DFT results

1. Gd1 K2 Nb2 O8 Rb1 (P-3m1): r2SCAN meta-GGA zz component of the Rb electric-field-gradient tensor in its principal axis system -4.21 ×10²¹ V/m², EFG asymmetry (Rb) 0.00, magnitude of the Rb quadrupole coupling constant 13.6 MHz, highest NQR transition frequency for Rb 6.79 MHz, zz component of the K electric-field-gradient tensor in its principal axis system -1.73 ×10²¹ V/m², EFG asymmetry (K) 0.00
2. Sc2Hf3Si4 (P21/c): r2SCAN meta-GGA zz component of the Sc electric-field-gradient tensor in its principal axis system -1.53 ×10²¹ V/m², EFG asymmetry (Sc) 0.93, magnitude of the Sc quadrupole coupling constant 8.12 MHz, highest NQR transition frequency for Sc 1.58 MHz
3. Mg30CoTiO32 (P4/mmm): HSE06 hybrid DFT largest absolute integrated magnetization in any Co atomic sphere 1.87 μ_B, largest absolute integrated magnetization in any Ti atomic sphere 0.68 μ_B
4. Mg(SCN)2·4H2O (P21/c): r2SCAN+rVV10 energy above the ground-state hull 115 meV atom⁻¹, cohesive energy Ec 4.15 eV atom⁻¹, ρ 1.56 g cm⁻³
5. CsK2Cu2Cl7 (I4/mmm): r2SCAN+rVV10 calculated electronic band gap 0.00 eV
6. Rh2Si on Si(111), with segregated Sb: r2SCAN meta-GGA interfacial energy 0.30 J/m2
7. calcium-ferrite-type CaGa2O4: the Bethe-Salpeter equation (on r2SCAN's bands) S1 exciton binding energy (BSE) 0.274 eV, singlet–triplet exchange splitting of the lowest exciton 36.7 meV, lowest bright exciton oscillator strength for optimally polarised light 1.5 per nm³, total oscillator strength of the lowest bright exciton 0.49 per nm³, E(first non-dark singlet) − E(S1) 0.000 meV, E(first bright exciton) − E(S1) 0.000 meV
8. Au3 Mg2 Pd2 (C2/m): r2SCAN meta-GGA (remark: metallic, and in good metals electrons carry most of the heat) Pugh's ratio B/G 3.37, longitudinal wave velocity 3.81 km/s, transverse acoustic velocity 1.76 km/s, average sound speed v_avg 1.98 km/s, Debye temperature 231 K, minimum lattice thermal conductivity 0.63 W/(m·K)
9. Al6 Co2 Pt1 Rh2 Ru1 (Pmm2): HSEsol N(E) within ~0.4 eV of EF 0.231 states/eV per atom
10. P4 Pr3 Rb3 S16 (P-1): HSE06 hybrid DFT (remark: 4f levels left out) calculated lowest direct bandgap 3.29 eV
11. Cd1 F6 Na1 Y1 (P3): r2SCAN meta-GGA energy above the ground-state hull 0.0 meV atom⁻¹, cohesive energy Ec 4.79 eV atom⁻¹, ρ 5.21 g cm⁻³
12. Cu1 Ni14 Si1 (Amm2): r2SCAN meta-GGA Ni–Ni nearest-neighbor distance 2.44 Å, Ni–Si nearest-neighbor distance 2.44 Å, Ni–Cu nearest-neighbor distance 2.45 Å
13. As1 Mg2 P3 Si2 (C2), point defect O(As): HSE06 hybrid DFT (0/1+) defect level above the top of the valence band 1.17 eV, (0/1+) defect level below the bottom of the conduction band 0.76 eV, (1-/0) defect level above the top of the valence band 1.42 eV, (1-/0) defect level below the bottom of the conduction band 0.51 eV
14. CsAu(NH3) (C2/c): r2SCAN meta-GGA energy above the ground-state hull 12 meV atom⁻¹, cohesive energy Ec 3.00 eV atom⁻¹, ρ 5.33 g cm⁻³, SOC-corrected formation energy -0.336 eV atom⁻¹
15. Be4 O7 Te1 (F-43m): r2SCAN meta-GGA Pugh's ratio B/G 1.64, longitudinal wave velocity 9.31 km/s, transverse acoustic velocity 5.40 km/s, average sound speed v_avg 5.99 km/s, Debye temperature 855 K, minimum lattice thermal conductivity 2.6 W/(m·K)
16. In1 Sc1 Ti1 (Cmcm): r2SCAN meta-GGA bulk resistivity times mean free path along the axis where the product is largest 52.5 ×10⁻¹⁶ Ω m²
17. Bi1 Ca1 Ni1 O9 P2 (Pnma): r2SCAN+U P–O nearest-neighbor distance 1.52 Å, Ni–O nearest-neighbor distance 2.05 Å, Bi–O nearest-neighbor distance 2.06 Å, Ca–O nearest-neighbor distance 2.38 Å
18. Ru2 V1 Y1 (P4/mmm): r2SCAN meta-GGA saturation magnetization 0.043 T, spin polarisation P(EF) 48 %
19. Zr4C2NO (R-3m), neutral N vacancy, 32-atom cell, from the pure elements: DFT (PBEsol) energy of formation 3.12 eV
20. La1 O1 Sb1 Zn1 (P4/nmm), n-type carriers: HSE06 + SOC S (300 K, doping 1e+18 cm⁻³) -338 μV/K, S (300 K, doping 1e+19 cm⁻³) -158 μV/K, S (300 K, doping 1e+20 cm⁻³) -42 μV/K
21. Co7 Ti2 (Fmmm): r2SCAN meta-GGA plasma frequency 3.35 eV, root-mean-square Fermi velocity 2.48 ×10⁵ m/s, ρλ 13.3 ×10⁻¹⁶ Ω m², smallest principal plasma frequency 2.39 eV, max. plasma freq. 3.80 eV, electrical resistivity times electron mean free path (ρ·λ) for transport along the best axis 10.4 ×10⁻¹⁶ Ω m²
22. Ca2In8Al (P4/mmm): r2SCAN meta-GGA unscreened Drude plasma frequency ħω_p 5.94 eV, smallest principal value of unscreened ħω_p 5.58 eV, lowest volume plasmon energy Ep 11.45 eV, LSPR quality factor −ε′/ε″ (λ = 633 nm) 1.3, αs (opaque sample) 19 %, visible light transmittance of a 10 nm film 20 %
23. Hf3 O8 Ti1 (P-1), point defect N(O), site 2i at 0.04 0.03 0.62: HSE06 hybrid DFT (remark: further charges may be stable) (1+/3+) defect level above the top of the valence band 1.51 eV, (1+/3+) defect level below the bottom of the conduction band 3.16 eV, (1-/1+) defect level above the top of the valence band 1.76 eV, (1-/1+) defect level below the bottom of the conduction band 2.91 eV
24. Eu2 O6 S1 (C2/c): r2SCAN meta-GGA cell volume per atom 12.4 Å^3/atom [experiment: volume = 12.36 Å³/atom (diffraction)]